First-principles data

At the hybrid DFT (HSE06) level, Sr5InS6 [C2/m] shows a calculated bandgap energy of 0.74 eV.
According to DFT (r2SCAN), zinc orthoarsenite [Pbam] has a calculated bandgap energy of 3.90 eV.
At the DFT-PBEsol level, the (101) facet of CoCu2Br4 [I-42m] (d_slab = 4.9 Å) shows a calculated bandgap energy of 0.63 eV.
According to hybrid DFT (HSE06), ZrCoKS3 [Cmcm] has a calculated bandgap energy of 1.04 eV.
According to hybrid DFT (HSE06), CdMg3O4 [Pmn21] has a calculated bandgap energy of 3.74 eV.
According to WC, Eu2HFCl2 [P-4m2] (superlattice with 1/1 periodicity) has a calculated bandgap energy of 0.36 eV.
According to DFT (r2SCAN), zirconium trisulfide [Cmcm] (+1% uniaxial strain parallel to [001]) has a calculated bandgap energy of 1.40 eV. Experimentally, unstrained ZrS3 (P21/m) has a band gap of 2.0 eV (roughly, at an unstated temperature).
According to DFT-PBEsol, Ga3B3As4Bi2 [P3m1] (cell parameters taken from Ga3B3As4Sb2) has a calculated bandgap energy of 0.00 eV.
According to hybrid DFT (HSE06), Na5Nb2F13 [C2/m] has a calculated bandgap energy of 2.19 eV.
According to hybrid DFT (HSE06), CsKNp2O7 [P4/mmm] has a calculated bandgap energy of 3.20 eV.
At the DFT-PBEsol level, the (110) facet of AgSc3Mg4 [P4/mmm] (d_slab = 7.4 Å) shows a calculated bandgap energy of 0.00 eV.
According to DFT (r2SCAN), Cs2As2OF10 [P21/m] has a calculated bandgap energy of 5.37 eV.
According to hybrid DFT (HSE06), Ra2ZnSb2 [Ibam] has a calculated bandgap energy of 1.02 eV.
According to hybrid DFT (HSE06), CdTeF6 [R-3] has a calculated bandgap energy of 4.55 eV.
According to hybrid DFT (HSE06), RhTiAs [F-43m] (-1% uniaxial strain parallel to [111]) has a calculated bandgap energy of 1.59 eV.
At the hybrid DFT (HSE06) level, BaZnF4 [Cmc21] shows a calculated bandgap energy of 7.14 eV.
According to vdW-DF-cx, Ga2Al5As5Bi2 [R3m] has a calculated bandgap energy of 0.00 eV.
At the hybrid DFT (HSE06) level, BiLa4Se2S [Imma] shows a calculated bandgap energy of 0.00 eV.
At the hybrid DFT (HSE06) level, Sr4TeSe3 [P2/c] shows a calculated bandgap energy of 2.78 eV.
At the hybrid DFT (HSE06) level, BeNa2SiO4 [I-4] shows a calculated bandgap energy of 6.71 eV.
At the r²SCANh level, ZnBaCl4 [Pnna] shows a calculated bandgap energy of 6.17 eV.
According to hybrid DFT (HSE06), La3BiO7 [Cmcm] has a calculated bandgap energy of 2.82 eV.
At the DFT-PBEsol level, the (100) facet of gadolinium(III) telluride [Pnma] (d_slab = 11.9 Å) shows a calculated bandgap energy of 0.39 eV.
At the DFT (r2SCAN) level, GeRuS [Pmn21] shows a calculated bandgap energy of 0.76 eV.